Experiment gives BeS (F-43m) a heat capacity of 34.1 J/(mol K) (298 K) and a standard entropy of 34 J/(mol K) (298 K). GGA-PBEsol predicts that B3 BeS has an α_V/3 (300 K) of 5.790 10⁻⁶/K, a macroscopic Grüneisen parameter at 300 K of 0.800, a C_p at 300 K of 36.14 J/(mol K) and a S at 298.15 K of 30.12 J/(mol K).

Experimentally, CdS (P63mc) has a linear thermal expansion coefficient of 4.2 10⁻⁶/K (300 to 343 K) and a Grüneisen parameter of 0.61 (298 K). Experimentally, CdS (greenockite, P63mc) has a standard entropy of 72.2 J/(mol K) (298.15 K). Experimentally, CdS (wurtzite, P63mc) has a heat capacity of 47.3 J/(mol K) (300 K). GGA-PBE gives zinc-blende CdS [F-43m] an α_V/3 (300 K) of 5.688 10⁻⁶/K, a macroscopic Grüneisen parameter at 300 K of 0.618, a C_p at 300 K of 46.78 J/(mol K) and a S at 298.15 K of 74.20 J/(mol K).

PET-OMAD-S (machine-learned potential) predicts that AlGa₃Sb₄ [P4̄3m, cubic] has an α_V/3 (300 K) of 6.223 10⁻⁶/K, a macroscopic Grüneisen parameter at 300 K of 0.662, a C_p at 300 K of 189.28 J/(mol K) and a S at 298.15 K of 301.04 J/(mol K).

PET-OMAD-S (machine-learned potential) gives Na4BrCl3 [Pm-3m] an α_V/3 (300 K) of 40.76 10⁻⁶/K, a macroscopic Grüneisen parameter at 300 K of 1.710, a C_p at 300 K of 204.56 J/(mol K) and a S at 298.15 K of 306.96 J/(mol K).

PET-OMAD-S (machine-learned potential) gives Zr₂TiB₆ [R3̄m, rhombohedral] an α_V/3 (300 K) of 6.136 10⁻⁶/K, a macroscopic Grüneisen parameter at 300 K of 1.504, a C_p at 300 K of 144.90 J/(mol K) and a S at 298.15 K of 104.13 J/(mol K).

LDA gives Be₂TeS [P4̄m2, tetragonal] an α_V/3 (300 K) of 6.953 10⁻⁶/K, a macroscopic Grüneisen parameter at 300 K of 0.891, a C_p at 300 K of 78.16 J/(mol K) and a S at 298.15 K of 82.60 J/(mol K).

In experiments on Ta (Im-3m), the linear thermal expansion coefficient is 6.5 10⁻⁶/K (300 K, experiment column), the Grüneisen parameter is 1.69, the heat capacity is 25.31 J/(mol K) (300 K) and the standard entropy is 9.9 cal/(mol K) (bcc). GGA-PBEsol predicts that Ta [Im3̄m, cubic] has an α_V/3 (300 K) of 6.786 10⁻⁶/K, a macroscopic Grüneisen parameter at 300 K of 1.809, a C_p at 300 K of 25.44 J/(mol K) and a S at 298.15 K of 41.20 J/(mol K).

Experiment gives KH (Fm-3m) a linear thermal expansion coefficient of 39 10⁻⁶/K (293 to 673 K) and a heat capacity of 37.9 J/(mol K) (298 K). PET-OMAD-S (machine-learned potential) gives KH [Fm-3m] (remark: doubtful) an α_V/3 (300 K) of 44.79 10⁻⁶/K, a macroscopic Grüneisen parameter at 300 K of 1.371, a C_p at 300 K of 39.58 J/(mol K) and a S at 298.15 K of 52.54 J/(mol K).

When BAs (F-43m) at ambient pressure is measured, the Grüneisen parameter is 0.82 (295 K, from measured expansion) and the standard entropy is 31.5 J/(mol K) (298 K). When BAs (zinc blende, F-43m) at ambient pressure is measured, the linear thermal expansion coefficient is 3.85 10⁻⁶/K (298 K, temperature-dependent X-ray diffraction). When BAs (zincblende, F-43m) at ambient pressure is measured, the heat capacity is 34 J/(mol K) (300 K). GGA-PBE gives zinc-blende BAs (pressure: 12 GPa) an α_V/3 (300 K) of 2.808 10⁻⁶/K, a macroscopic Grüneisen parameter at 300 K of 0.716, a C_p at 300 K of 32.96 J/(mol K) and a S at 298.15 K of 30.04 J/(mol K).

As measured, K2S (Fm-3m) has a heat capacity of 74.68 J/(mol K) (298.15 K). GGA-PBEsol gives K₂S [Fm3̄m, cubic] an α_V/3 (300 K) of 26.72 10⁻⁶/K, a macroscopic Grüneisen parameter at 300 K of 1.330, a C_p at 300 K of 74.67 J/(mol K) and a S at 298.15 K of 118.23 J/(mol K).

In experiments on MgSe (rock salt, Fm-3m), the heat capacity is 47.98 J/(mol K) (298 K) and the standard entropy is 62.76 J/(mol K) (298 K). GGA-PBEsol gives MgSe [Cmc2₁, orthorhombic] an α_V/3 (300 K) of 3.757 10⁻⁶/K, a macroscopic Grüneisen parameter at 300 K of 0.370, a C_p at 300 K of 46.06 J/(mol K) and a S at 298.15 K of 66.96 J/(mol K).

In the lab, CsF (Fm-3m) shows a linear thermal expansion coefficient of 32 10⁻⁶/K (NaCl type), a Grüneisen parameter of 1.49 (298.15 K, thermodynamic), a heat capacity of 51 J/(mol K) (298 K) and a standard entropy of 92.8 J/(mol K) (298 K). GGA-PBEsol predicts that rock-salt CsF has an α_V/3 (300 K) of 35.11 10⁻⁶/K, a macroscopic Grüneisen parameter at 300 K of 1.790, a C_p at 300 K of 51.36 J/(mol K) and a S at 298.15 K of 92.56 J/(mol K).

Measurements on KI (Fm-3m) find a linear thermal expansion coefficient of 37.9 10⁻⁶/K (295 K, compiled room-temperature measurements), a Grüneisen parameter of 1.63 (298 K, thermal expansion), a heat capacity of 52.9 J/(mol K) (298 K) and a standard entropy of 106.32 J/(mol K) (298.15 K). GGA-PBE gives KI [Fm-3m] an α_V/3 (300 K) of 45.82 10⁻⁶/K, a macroscopic Grüneisen parameter at 300 K of 1.656, a C_p at 300 K of 52.74 J/(mol K) and a S at 298.15 K of 110.06 J/(mol K).

GGA-PBEsol gives NaCl-type SrTe an α_V/3 (300 K) of 15.31 10⁻⁶/K, a macroscopic Grüneisen parameter at 300 K of 1.458, a C_p at 300 K of 49.92 J/(mol K) and a S at 298.15 K of 91.70 J/(mol K).

Measurements on LaTe (Fm-3m) find a linear thermal expansion coefficient of 18 10⁻⁶/K (293 to 573 K, X-ray). PET-OMAD-S (machine-learned potential) gives rock-salt LaTe [Fm3̄m, cubic] an α_V/3 (300 K) of 4.930 10⁻⁶/K, a macroscopic Grüneisen parameter at 300 K of 0.929, a C_p at 300 K of 49.16 J/(mol K) and a S at 298.15 K of 99.76 J/(mol K).

In the lab, TiH2 (I4/mmm) shows a heat capacity of 30.3 J/(mol K) (298.15 K) and a standard entropy of 29.7 J/(mol K) (298.15 K). In the lab, TiH2 (Fm-3m) shows a linear thermal expansion coefficient of 12.53 10⁻⁶/K (powder, 303 to 673 K, in-situ EXAFS). GGA-PBEsol gives epsilon-TiH₂ [I4/mmm, tetragonal] an α_V/3 (300 K) of 5.535 10⁻⁶/K, a macroscopic Grüneisen parameter at 300 K of 1.133, a C_p at 300 K of 27.762 J/(mol K) and a S at 298.15 K of 26.658 J/(mol K).

GGA-PBEsol predicts that Sr₃Ca [Pm3̄m, cubic] has an α_V/3 (300 K) of 21.25 10⁻⁶/K, a macroscopic Grüneisen parameter at 300 K of 0.995, a C_p at 300 K of 103.88 J/(mol K) and a S at 298.15 K of 205.40 J/(mol K).

Measurements on TlCl (CsCl type, Pm-3m) find a Grüneisen parameter of 2.421 (298 K). Measurements on TlCl (Pm-3m) find a linear thermal expansion coefficient of 54.6 10⁻⁶/K (288 to 333 K), a heat capacity of 52.2 J/(mol K) (273 K) and a standard entropy of 111.25 J/(mol K) (298 K). LDA gives B1 TlCl an α_V/3 (300 K) of 24.58 10⁻⁶/K, a macroscopic Grüneisen parameter at 300 K of 1.615, a C_p at 300 K of 50.86 J/(mol K) and a S at 298.15 K of 107.04 J/(mol K).

PET-OMAD-S (machine-learned potential) predicts that Zr₃TiC₄ [Pm3̄m, cubic] has an α_V/3 (300 K) of 8.245 10⁻⁶/K, a macroscopic Grüneisen parameter at 300 K of 2.061, a C_p at 300 K of 153.44 J/(mol K) and a S at 298.15 K of 135.20 J/(mol K).

In experiments on AlAs (F-43m), the linear thermal expansion coefficient is 5.2 10⁻⁶/K (300 K), the Grüneisen parameter is 0.66 (high-temperature value, thermal expansion), the heat capacity is 45.8 J/(mol K) (cubic, 300 K) and the standard entropy is 60.2 J/(mol K) (cubic, 298 K). GGA-PBEsol predicts that zinc-blende AlAs [F4̄3m, cubic] has an α_V/3 (300 K) of 3.849 10⁻⁶/K, a macroscopic Grüneisen parameter at 300 K of 0.522, a C_p at 300 K of 44.22 J/(mol K) and a S at 298.15 K of 55.42 J/(mol K).

In experiments on InP (F-43m), the linear thermal expansion coefficient is 4.6 10⁻⁶/K (sphalerite, 300 K), the Grüneisen parameter is 0.6 (high-temperature value, thermal expansion), the heat capacity is 47 J/(mol K) (zincblende) and the standard entropy is 59.8 J/(mol K) (298 K). GGA-PBEsol predicts that zinc-blende InP [F-43m] has an α_V/3 (300 K) of 4.327 10⁻⁶/K, a macroscopic Grüneisen parameter at 300 K of 0.587, a C_p at 300 K of 45.30 J/(mol K) and a S at 298.15 K of 64.62 J/(mol K).

As measured, Ti3Al (P63/mmc) at ambient pressure has a linear thermal expansion coefficient of 12 10⁻⁶/K (296 to 1273 K). GGA-PBEsol gives alpha2-Ti₃Al (pressure: 1.5 GPa) (remark: doubtful: the result may have an error that comes from the set-up or the analysis) an α_V/3 (300 K) of 7.411 10⁻⁶/K, an in-plane (⊥ c) coefficient of linear thermal expansion at 300 K of 7.318 10⁻⁶/K, a linear thermal expansion coefficient parallel to the c axis at 300 K of 7.598 10⁻⁶/K, a macroscopic Grüneisen parameter at 300 K of 1.214, a C_p at 300 K of 90.12 J/(mol K) and a S at 298.15 K of 98.12 J/(mol K).

In the lab, InN (P63mc) shows a standard entropy of 10.4 cal/(mol K) (298.15 K). In the lab, InN (wurtzite, P63mc) shows a linear thermal expansion coefficient of 3.8 10⁻⁶/K (298 K) and a heat capacity of 41.74 J/(mol K) (300 K, calorimetry). GGA-PBEsol gives InN [F-43m] an α_V/3 (300 K) of 3.872 10⁻⁶/K, a macroscopic Grüneisen parameter at 300 K of 0.748, a C_p at 300 K of 39.32 J/(mol K) and a S at 298.15 K of 45.84 J/(mol K).

Experiment gives ZnTe (F-43m) a linear thermal expansion coefficient of 8.3 10⁻⁶/K, a Grüneisen parameter of 0.07 (zincblende, low-temperature limit, from thermal expansion), a heat capacity of 49.7 J/(mol K) (zincblende, 298 K) and a standard entropy of 82.12 J/(mol K) (298 K, from fit to measured heat capacities, calorimetry). GGA-PBEsol predicts that ZnTe [F-43m] has an α_V/3 (300 K) of 8.160 10⁻⁶/K, a macroscopic Grüneisen parameter at 300 K of 0.869, a C_p at 300 K of 48.36 J/(mol K) and a S at 298.15 K of 81.76 J/(mol K).